Computed values

## Cs2KAu3As2 (R-3m)
r2SCAN+rVV10 results
volume per atom: 31.6 Å³/atom

## Cr2P (Pnma)
GGA-PBEsol results
volume per atom: 11.5 Å³/atom
expt.: Cr2P (Imm2): volume = 12.10 Å³/atom (diffraction)

## Ag6Al10B (R3m)
r²SCAN results
volume per atom: 15.8 Å³/atom

## Ca4CoNi3Ga8 (Cm)
r²SCAN results
volume per atom: 18.0 Å³/atom

## Ti8Rh (I4/mmm)
r²SCAN results
volume per atom: 16.4 Å³/atom

## Cd4SSe3 (P-4m2)
r²SCAN results
volume per atom: 27.9 Å³/atom

## InGa2BSb4 (Pm)
HISS results
volume per atom: 26.9 Å³/atom

## Ba0.75Ca0.25MoO4 (I41/a), random alloy
r²SCAN results
volume per atom: 15.8 Å³/atom

## C18H10Cl2N2O4 (P21/c), at 6 GPa
r2SCAN+rVV10 results
volume per atom: 8.3 Å³/atom
expt.: C18H10Cl2N2O4 (P21/c) at ambient pressure: volume = 10.73 Å³/atom (300 K, diffraction)

## YGa2Sn2 (Cmcm)
r²SCAN results
volume per atom: 22.5 Å³/atom

## BaYMg4 (F-43m)
r²SCAN results
volume per atom: 29.4 Å³/atom

## ZrI4 (C2/c)
r2SCAN+rVV10 results
volume per atom: 40.7 Å³/atom

## HfNbInC (P-3m1)
r²SCAN results
volume per atom: 16.7 Å³/atom

## Ti3Mo2Cu (P4/mmm)
PET-OMat-S (machine-learned potential) results
volume per atom: 15.5 Å³/atom

## ScAgHfTe4 (Imma)
GGA-PBEsol results
volume per atom: 29.6 Å³/atom

## Mg5Pt6Hg (P4/mmm)
r²SCAN results
volume per atom: 15.8 Å³/atom

## Cs2ZnSiTe4 (I-42m)
GGA-PBEsol results
volume per atom: 35.2 Å³/atom

## PbAcAg2F8 (P-1)
r²SCAN results
volume per atom: 16.5 Å³/atom

## BexMn1−xSe (x = 0.25) (F-43m), randomly mixed alloy
r²SCAN results
volume per atom: 22.8 Å³/atom

## YFe2CoC (P4/mmm)
PET-OMat-S (machine-learned potential) results
volume per atom: 12.0 Å³/atom

## CuCoSnSe4 (Imma)
PET-OMat-S (machine-learned potential) results
volume per atom: 21.3 Å³/atom

## ZnAuSb (P63mc)
OFR2 results
volume per atom: 21.3 Å³/atom

## La3B2N5 (P21/c)
r²SCAN results
volume per atom: 13.7 Å³/atom
expt.: volume = 13.70 Å³/atom (diffraction)

## Ga2AsP (P-4m2), 4 + 4 superlattice
PBEsol+D3(BJ) results
volume per atom: 21.2 Å³/atom